{"formula": "trigonal YAgMgS₃", "sg": "P3m1", "case": "gap: HSE06, wavelength: 589, thickness: 500", "xc": "GGA-PBEsol", "theoretical Kane energy at the minimum direct band gap [eV]": 1.25}
{"formula": "hexagonal Th₇Rh₃", "sg": "P6₃mc", "lab value": "density 11.71 g/cm³ (D10_2, X-ray diffraction)", "xc": "r²SCAN", "volumetric mass density [g cm⁻³]": 11.76, "signed distance to the hull of all other phases (positive above) [meV/atom]": -1, "E_coh [eV/atom]": 6.40, "density of states at the Fermi level [per eV per atom]": 1.04}
{"formula": "LaOI", "sg": "P4/nmm", "xc": "r2SCAN+D4", "net magnetization [Bohr magnetons per atom]": 0.0}
{"formula": "KPt2Si2", "sg": "P4/nmm", "xc": "r²SCAN", "net magnetization [Bohr magnetons per atom]": 0.0}
{"formula": "CsCl-type LaIn", "sg": "Pm-3m", "xc": "GGA-PBEsol", "electronic DOS in a window of about ±0.2 eV centered on the Fermi energy [states/eV per atom]": 0.585, "average band velocity magnitude at EF [10⁵ m/s]": 3.321, "VRH shear modulus G [GPa]": 22.08, "isotropic Young's modulus in the Voigt–Reuss–Hill (VRH) scheme [GPa]": 58.36, "elastic tensor component C11 [GPa]": 65.76, "elastic tensor component C12 [GPa]": 48.80}
{"formula": "monoclinic Cs₂CuAlBr₆", "sg": "C2", "xc": "GGA-PBE", "net magnetization [Bohr magnetons per atom]": 0.0}
{"formula": "rhombohedral HoCuSnCl₆", "sg": "R3̄", "xc": "r²SCAN", "electronic dielectric constant": 3.38, "lowest zone-centre optical mode frequency [cm^-1]": 18, "maximum zone-center phonon frequency with LO-TO splitting [cm^-1]": 301, "average polar-mode frequency ⟨ω⟩ [cm^-1]": 94}
{"formula": "ZnAl2O4 spinel", "sg": "Fd-3m", "lab value": "highest zone-centre phonon 758 cm⁻¹ (single crystal, Raman)", "xc": "GGA-PBEsol", "remark": "without LO-TO splitting", "highest optical phonon frequency at Γ [cm^-1]": 754}